Simulation summary

Crystal, Symmetry, Case, Functional, Volume [Å³ per atom], experiment
hexagonal Ni3Co3Fe, P6_3/m, -, r2SCAN, 10.7, -
cubic Sc3LiC, Pm-3m, -, r2SCAN, 19.4, -
rhombohedral Zn5CdHgO7, R3m, -, MACE-MPA-0 (machine-learned potential), 13.8, -
hexagonal CaBaO2, P6_3/mmc, -, r2SCAN, 16.9, -
trigonal Bi2Na2RbCs3, P3m1, -, r²SCAN+rVV10, 45.6, -
tetragonal Cd2K2OTe2, I4/mmm, -, PBEsol, 26.4, -
YAlGeO5, Pbam, -, PBEsol, 10.6, -
triclinic C8H12ClCu, P-1, -, r²SCAN+rVV10, 9.2, "volume 9.85 Å³/atom (173 K, diffraction)"
B2 GaCo, Pm-3m, at 9 GPa, LDA, 10.8, GaCo (Pm-3m) at ambient pressure: volume 11.92 Å³/atom (diffraction)
CaSc2O4, Pnma, -, r2SCAN, 11.7, volume 12.20 Å³/atom (diffraction)
TaAs2, P6222, -, LDA, 16.2, -
NiAl3, Pmmm, -0.8% biaxial strain in the (010) plane, PET-OMAD-S (machine-learned potential), 13.6, -